{"formula": "rock-salt RbBr", "sg": "Fm-3m", "experimental value": "linear thermal expansion coefficient 38 10⁻⁶/K (NaCl type), heat capacity 52.8 J/(mol K) (298.15 K, evaluated compilation), standard entropy 110 J/(mol K) (298.15 K, evaluated compilation)", "xc": "DFT (PBEsol)", "average linear CTE at 300 K [10⁻⁶/K]": 39.17, "Cp at 300 K [J/(mol K)]": 52.20, "entropy at 298.15 K [J/(mol K)]": 108.16}
{"formula": "tetragonal CsKTe", "sg": "P4/nmm, No. 129", "case": "element: Cs", "xc": "PET-MAD, harmonic (on a structure that the potential relaxed and DFT didn't)", "ω_upper/ω_lower of the lowest phonon gap (MLIP, 1 if none)": 1, "zero-point energy from a machine-learned potential [meV atom⁻¹]": 13.7, "vibrational contribution to the entropy at T = 298 K (ML potential) [J/(mol K)]": 162.6, "harmonic heat capacity at 298 K by a learned potential [J/(mol K)]": 73.8, "MLIP-predicted mean cesium phonon frequency [cm^-1]": 46, "single-axis rms vibrational amplitude of cesium at 298 K with a machine learning interatomic potential [Å]": 0.193}
{"formula": "tetragonal BaTl4", "sg": "I4/mmm, No. 139", "case": "element: Ba", "xc": "PET-MAD, harmonic (on a structure that the potential relaxed and DFT didn't)", "ω_upper/ω_lower of the lowest phonon gap (MLIP, 1 if none)": 1.12, "zero-point energy from a machine-learned potential [meV atom⁻¹]": 11.0, "vibrational contribution to the entropy at T = 298 K (ML potential) [J/(mol K)]": 300.0, "harmonic heat capacity at 298 K by a learned potential [J/(mol K)]": 123.5, "MLIP-predicted mean barium phonon frequency [cm^-1]": 49, "single-axis rms vibrational amplitude of barium at 298 K with a machine learning interatomic potential [Å]": 0.181}
{"formula": "face-centered cubic lithium (Li)", "experimental value": "Li (Im-3m): linear thermal expansion coefficient 46 10⁻⁶/K (298 K), standard entropy 29.1 J/(mol K) (298.15 K, evaluated compilation); Li (bcc, Im-3m): Grüneisen parameter 0.9; Li (phase not stated): heat capacity 24.8 J/(mol K) (298.15 K, 99.95% Li, previously cooled to 85 K, repeat run)", "xc": "PET-OMAD-S (machine-learned potential)", "average linear CTE at 300 K [10⁻⁶/K]": 34.81, "Gruneisen gamma at 300 K": 0.756, "Cp at 300 K [J/(mol K)]": 23.14, "entropy at 298.15 K [J/(mol K)]": 26.45}